Formula; Symmetry; Case; Theory; Remark; Result; measured
orthorhombic BaTiO3(100) deposited on rock-salt LiH(100); -; -; r²SCAN+rVV10; -; "ideal work of separation 1.54 J m-2; shortest interatomic distance across the interface 1.95 angstrom"; -
beta-oxygen; R-3m, #166; -; TM; -; net magnetization 1.00 μB per atom; -
Ir1 Ni1 Rh1 Ta1; Pmmm, #47; Mössbauer hyperfine parameters of 193Ir; r²SCAN; -; Ir isomer shift relative to Ir metal 0.92 mm/s; -
Cs2ThCl4F2; C2/m; -; r²SCAN+rVV10; -; "average Bader volume of Cs 37.0 Å^3; average Bader volume of Th 19.6 Å^3; average Bader volume of Cl 33.9 Å^3; average Bader volume of F 19.0 Å^3"; -
Cd1 P1 Sb1 Sn1; Cc, #9; nickel on the tin site (Ni(Sn)), at the allowed chemical potentials that minimize its formation energy; r²SCAN+rVV10 with HSE06 band edges; -; "formation energy in the 0 charge state with the Fermi level at the valence band maximum 1.99 eV; formation energy in the -1 charge state with the Fermi level at the valence band maximum 2.27 eV; formation energy in the -2 charge state with the Fermi level at the valence band maximum 2.87 eV; formation energy in the -3 charge state with the Fermi level at the valence band maximum 4.09 eV"; -
Ag1 Mn2 Zn9; P4/mmm, #123; -; r²SCAN; -; ΔHf -0.07 eV atom⁻¹; -
B1 Hg2 Li1 Se4; I-4, #82; -; PBE0; -; lowest zone-center optical phonon frequency (negative if imaginary) 32.67 cm-1; -
Sr3Rh2Sn7; Cmmm; -; r²SCAN; -; K0 61 GPa; -
Dy1 Ga3 Ni2; P6/mmm, #191; dilute limit of Cu doping; r²SCAN; it replaces Ga; "E_sol at the solubility limit -0.18 eV; solute misfit volume -2.9 Å³ per solute atom"; -
monazite-type calcium selenate; P2_1/c, #14; nitrogen on the oxygen site (N(O)) (site 4 of 4), 1 out of 16; r²SCAN+D3(BJ); -; energy of substitution 4.73 eV; -
InGaN2; R3m; at 4 GPa; PBE0-1/3; -; calculated band gap Eg 2.66 eV; In0.5Ga0.5N (alloy, wurtzite, P63mc): band gap = 1.75 eV (film, 295 K, optical absorption)
Cs2MgCrS4; Fddd; -; r²SCAN+rVV10 shifted to the HSE06 gap; -; "refractive index n along [100] at λ = 589 nm 2.25; real part of the refractive index for E ∥ b at 589 nm 2.17; refractive index nc at 589 nm 2.16"; -
Ag1 K4 O12 Pu3; C2/m, #12; -; r²SCAN+U; -; "average Bader volume of K 18.6 Å^3; average Bader volume of Ag 17.9 Å^3; average Bader volume of Pu 13.5 Å^3; average Bader volume of O 14.9 Å^3"; -
Al1 Ga2 P3; Cmc2_1, #36; -; GGA-PBEsol; -; volume per atom 20.2 Å3/atom; -
La4 N2 S1 Se2; C2/m, #12; -; r²SCAN + spin-orbit coupling; The undoped crystal's own electrons and holes change the coefficient by 10 μV/K or more up to 10¹⁸ per cm³ at 900 K, and the second set's often at heavier doping and lower temperature too. Those values hang on the gap, and on giving electrons and holes the same relaxation time. r2SCAN usually makes a gap too narrow. HSE06 gives these bands a gap of 1.62 eV; "intrinsic conductivity normalised by the relaxation time τ at 600 K 7.9e-05 ×10¹⁸ per Ω m s; intrinsic conductivity normalised by the relaxation time τ at 900 K 0.0058 ×10¹⁸ per Ω m s"; -
Ag2 Ba1 Sn1; R-3m, #166; -; r²SCAN; -; bulk resistivity times mean free path along the axis where the product is largest 61.3 ×10⁻¹⁶ Ω m²; -